When TiNbC₂ (R3̄m) is calculated with DFT (r2SCAN), the compression modulus is 287 GPa. When CaPtIn (Pnma) is calculated with DFT (r2SCAN), the compression modulus is 82 GPa. We ran EAM (force field) on CuWAl6 (P4/mmm) and found that its atomic volume is 16.2 Å^3/atom. When HfCrSi (Pnma) is calculated with DFT (r2SCAN), the ΔE_f is -0.60 eV/atom. We ran r2SCAN+rVV10 on BaSrTh₂N₄ (P6₃/mmc) and found that its low-frequency dielectric constant is 54.4. When rock-salt ScSb (Fm-3m) is calculated with DFT (r2SCAN), the electron-phonon coupling parameter is 0.092 and the electronic MFP λ_e (T = 300 K) is 31.12 nm. When Al2PSb (P3m1) (at 2 GPa) is calculated with r2SCAN+D4, the hole effective mass (harmonic mean over directions) is 0.284 m_0. When Ba2PdH5 (I4mm) is calculated with DFT (r2SCAN), the ΔE_f is -0.53 eV/atom. When UWO₆ (C2/c) is calculated with DFT (r2SCAN), the D_calc is 6.89 g cm⁻³, the energy relative to competing phases is 24 meV atom⁻¹ and the cohesive energy (E_coh) is 6.56 eV/atom. Experiment gives CdInGaS4 (trigonal) a density of 4.455 g/cm³ (X-ray density). When CdInGaS4 (R3m) is calculated with r2SCAN+rVV10, the D_calc is 4.38 g cm⁻³, the energy relative to competing phases is 87 meV atom⁻¹ and the cohesive energy (E_coh) is 3.50 eV/atom. We ran DFT (PBE) on Sr₃Ge₂O₇ (I4/mmm) and found that its net spin moment is 0.00 μB/atom. As measured, unstrained Rb (bcc, Im-3m) has a resistivity of 12.5 μΩ cm (293.15 K). When Rb (Im-3m) (+2.4% biaxial strain in the (111) plane) is calculated with DFT (r2SCAN), the resistivity ρ at 300 K is 6.2 μΩ-cm. We ran DFT (PBEsol) on K₂Te (Fm3̄m) and found that its modulus of rigidity (Hill average) is 7.00 GPa, its Young's modulus (Voigt–Reuss–Hill average) is 18.06 GPa, its C11 is 24.12 GPa, its C12 is 9.41 GPa and its C44 is 6.77 GPa. When K4CdP2 (R-3m) (temperature: 300) is calculated with Boltzmann equation in PET-MAD (on a structure that the potential relaxed and DFT didn't), the average lattice thermal conductivity at 300 K from the Boltzmann transport equation with a machine-learned potential is 1.20 W/(m K), the phonon thermal conductivity in the direction of highest conductivity at 300 K from Boltzmann transport calculations with an ML potential is 1.20 W/(m K), the κ_L along the lowest-κ direction at 300 K (MLIP, BTE) is 1.20 W/(m K), the lattice thermal conductivity anisotropy ratio κ_max/κ_min at 300 K (BTE, machine-learned potential) is 1.04, the mean lattice contribution to the thermal conductivity at 300 K with all elements monoisotopic (Boltzmann equation, machine-learnt potential) is 1.20 W/(m K) and the average phonon linewidth-to-frequency ratio at 300 K from the Boltzmann transport equation with a machine-learned interatomic potential is 4.7 %. We ran PET-OMAD-S (machine-learned potential) on TiWHfC (P6̄m2) and found that its C11 is 144.7 GPa, its C12 is 245.0 GPa, its C13 is 95.95 GPa, its C33 is 259.0 GPa and its C44 is 28.28 GPa. When CoFe2Se4 (I-4) is calculated with DFT (r2SCAN), the net spin moment is 0.43 μB/atom. We ran hybrid DFT (HSE06) on CsNbF₆ (Fm3̄m) and found that its calculated direct gap E_g^dir is 7.92 eV and its D_calc is 2.35 g cm⁻³. When the (100) surface of NiAg2Cu3 (C2/m) (15.9 Å film) is calculated with DFT (PBEsol), the density of electronic states g(E) within roughly 0.2 eV on either side of the Fermi level is 0.477 states/eV per atom. We ran DFT (r2SCAN) on CsV₃Sn₃Sb₂ (P3m1) and found that its net spin moment is 0.00 μB/atom. Experimentally, unstrained LaS (Fm-3m) has a resistivity of 25 μΩ cm (295 K). Experimentally, unstrained LaS (NaCl type, Fm-3m) has a resistivity of 30 μΩ cm. When B1 LaS (-1.6% biaxial strain in the (001) plane) is calculated with DFT (PBEsol), the lowest Γ-point phonon frequency excluding acoustic modes (imaginary reported as negative) is 263.4 cm⁻¹, the phonon-induced electrical resistivity parallel to the basal plane at 300 K is 12.63 μΩ-cm, the ρ_ph(300 K) along c is 14.52 μΩ-cm, the electron-phonon coupling parameter is 0.360 and the electronic MFP λ_e (T = 300 K) is 8.664 nm. When Ba₂PdTe₄ (Immm) is calculated with r2SCAN+rVV10, the minimum ħω_p over polarizations is 1.36 eV, the solar absorptance of a flat surface is 50 %, the plasmonic figure of merit −ε′/ε″ at 633 nm is 0.00 and the reflectivity at 633 nm is 56 %. We ran r2SCAN+rVV10 on TlICl (R3̄m) and found that its atomic volume is 43.2 Å^3/atom. As measured, AlCu (body-centered orthorhombic) has a band gap of 0 eV (metallic, no gap). When AlCu (Pmmn) is calculated with DFT (r2SCAN), the calculated E_g is 0.00 eV. When Nb₄Fe₄SbAs₃ (P4̄3m) is calculated with DFT (PBEsol), the CBM effective mass is 0.29 m_0.